Calculated properties

According to r2SCAN, rock-salt MnN (Fm-3m) has an energy difference ΔE = E(AFM) − E(FM) with both states in the same structure of -123.6 meV per magnetic atom, a shift in FM stabilisation energy relative to antiparallel order for each 1% of volume expansion of 1.31 meV per magnetic atom, a volume change on going from antiparallel to parallel spin order of 0.57 % and a ratio of local moment magnitudes in the ferromagnetic state to those in the antiferromagnetic state of 1.00. According to r2SCAN, Eu2BN2I (No. 166) has a crystal density of 5.83 g/cm3, an energy relative to the most stable decomposition products of -28 meV/atom and an atomisation energy per atom of 5.03 eV/atom. Measurements on Eu2BN2I (monoclinic) find a density of 5.57 g/cm³ (X-ray density from lattice parameters). According to PBEsol, SnSi3 (No. 156) has a crystal density of 3.622 g/cm3, an average nearest-neighbor distance ⟨dNN⟩ of 2.417 Å, a lattice parameter a of 4.014 Å, a lattice constant c of 6.670 Å and a mean distance between the tin site and the 4 closest atoms of 2.542 Å. According to HSE06, Li10Cu2BN5 (No. 166) has a volume of 9.9 Å³/atom. At the r2SCAN level, Na5Fe3O8 (No. 96) shows a volume of 10.7 Å³/atom. According to HSE06, zinc blende InP has a theoretical smallest direct gap of 1.323 eV. In experiments on it, the band gap is 1.35 eV (300 K). According to PBEsol, LuN (No. 225) (remark: without LO-TO splitting) has a maximum zone-center phonon frequency (no LO-TO splitting) of 235 1/cm. In experiments on LuN (Fm-3m), the highest zone-centre phonon is 273 cm⁻¹ (film, far-infrared FTIR). At the optB88-vdW level, AuAsTe (No. 29) shows a crystal density of 8.33 g/cm3.